Calculated properties

## B2 cobalt aluminide
vdW-DF-cx results
isotropic shear modulus: 126 GPa
isotropic Young's modulus: 311 GPa
isotropic Poisson's ratio: 0.229
elastic constant C11: 322 GPa
elastic constant C12: 126 GPa
elastic constant C13: 126 GPa
experiment: Young's modulus = 294 GPa (B2)

## tetragonal zirconium silicon sulfide (#129)
RPBE results
isotropic shear modulus: 81.8 GPa
isotropic Young's modulus: 199 GPa
isotropic Poisson's ratio: 0.215
elastic constant C11: 244 GPa
elastic constant C12: 65.7 GPa
elastic constant C13: 72.7 GPa

## InNbO4 (P2/c)
r2SCAN+rVV10 results
isotropic shear modulus: 68.9 GPa
isotropic Young's modulus: 184 GPa
isotropic Poisson's ratio: 0.334
elastic constant C11: 274 GPa
elastic constant C12: 156 GPa
elastic constant C13: 158 GPa

## half-Heusler titanium cobalt antimonide
revPBE results
isotropic shear modulus: 73.6 GPa
isotropic Young's modulus: 187 GPa
isotropic Poisson's ratio: 0.269
elastic constant C11: 249 GPa
elastic constant C12: 77.8 GPa
elastic constant C13: 77.8 GPa
experiment: Young's modulus = 196 GPa (sound velocities)

## rock-salt CsF (Fm-3m)
PBE+D3 results
isotropic shear modulus: 10.1 GPa
isotropic Young's modulus: 26.5 GPa
isotropic Poisson's ratio: 0.308
elastic constant C11: 44.1 GPa
elastic constant C12: 12.5 GPa
elastic constant C13: 12.5 GPa
experiment: shear modulus = 9.61 GPa (NaCl structure, polycrystal, 298 K, Voigt-Reuss-Hill average of single-crystal constants, from single-crystal elastic constants), Young's modulus = 25.41 GPa (NaCl structure, polycrystal, 298 K, Voigt-Reuss-Hill average of single-crystal constants, from single-crystal elastic constants), Poisson's ratio = 0.318 (Voigt-Reuss-Hill average of Haussühl's measured elastic constants), C11 = 44.06 GPa (NaCl structure), C12 = 13.8 GPa (NaCl structure)

## chromium aluminum carbide MAX phase
rVV10 results
isotropic shear modulus: 129 GPa
isotropic Young's modulus: 311 GPa
isotropic Poisson's ratio: 0.203
elastic constant C11: 339 GPa
elastic constant C12: 70.8 GPa
elastic constant C13: 102 GPa
experiment: shear modulus = 116 GPa (sample of density 5.1 g/cm3), Young's modulus = 285 GPa (ceramic), Poisson's ratio = 0.2

## wurtzite cadmium selenide (#186)
HSE06+D3 results
isotropic shear modulus: 14.8 GPa
isotropic Young's modulus: 40.9 GPa
isotropic Poisson's ratio: 0.379
elastic constant C11: 77.2 GPa
elastic constant C12: 49.2 GPa
elastic constant C13: 41.8 GPa
experiment: shear modulus = 15 GPa (polycrystal, 298 K), Young's modulus = 42 GPa, Poisson's ratio = 0.37, C11 = 74.1 GPa (hexagonal, single crystal, 298 K), C12 = 45.2 GPa, C13 = 39.3 GPa (single crystal, 298 K)

## Y$_3$Ga$_5$O$_{12}$ garnet
r2SCAN+D3 results
isotropic shear modulus: 91.0 GPa
isotropic Young's modulus: 234 GPa
isotropic Poisson's ratio: 0.283
elastic constant C11: 294 GPa
elastic constant C12: 122 GPa
elastic constant C13: 122 GPa
experiment: shear modulus = 92 GPa (garnet, single crystal, average from measured elastic constants, Brillouin scattering), Young's modulus = 235 GPa (garnet, single crystal, average from measured elastic constants, Brillouin scattering), Poisson's ratio = 0.28 (garnet, single crystal, average from measured elastic constants, Brillouin scattering), C11 = 290.3 GPa (ultrasonic velocities), C12 = 117.3 GPa (ultrasonic velocities)

## mullite-type Bi$_2$Ga$_4$O$_9$
r2SCANh results
isotropic shear modulus: 59.7 GPa
isotropic Young's modulus: 151 GPa
isotropic Poisson's ratio: 0.266
elastic constant C11: 151 GPa
elastic constant C12: 79.7 GPa
elastic constant C13: 62.4 GPa

## zinc blende cadmium sulphide
r2SCAN meta-GGA results
isotropic shear modulus: 17.1 GPa
isotropic Young's modulus: 46.8 GPa
isotropic Poisson's ratio: 0.371
elastic constant C11: 72.7 GPa
elastic constant C12: 54.3 GPa
elastic constant C13: 54.3 GPa
experiment: CdS (P63mc): shear modulus = 15 GPa, Poisson's ratio = 0.364 (isotropic average of measured elastic constants); CdS (hexagonal, P63mc): Young's modulus = 42 GPa (293 K, polycrystal average from single-crystal data)

## rock salt NaCl
vdW-DF2 results
isotropic shear modulus: 16.0 GPa
isotropic Young's modulus: 40.1 GPa
isotropic Poisson's ratio: 0.251
elastic constant C11: 55.3 GPa
elastic constant C12: 12.5 GPa
elastic constant C13: 12.5 GPa
experiment: shear modulus = 14.4 GPa (halite, 298 K, Voigt-Reuss-Hill average), Young's modulus = 39.96 GPa, Poisson's ratio = 0.256 (rock salt, 300 K, Hill average from single-crystal constants, ultrasonic pulse), C11 = 49.6 GPa (300 K), C12 = 12.7 GPa (NaCl type, single crystal)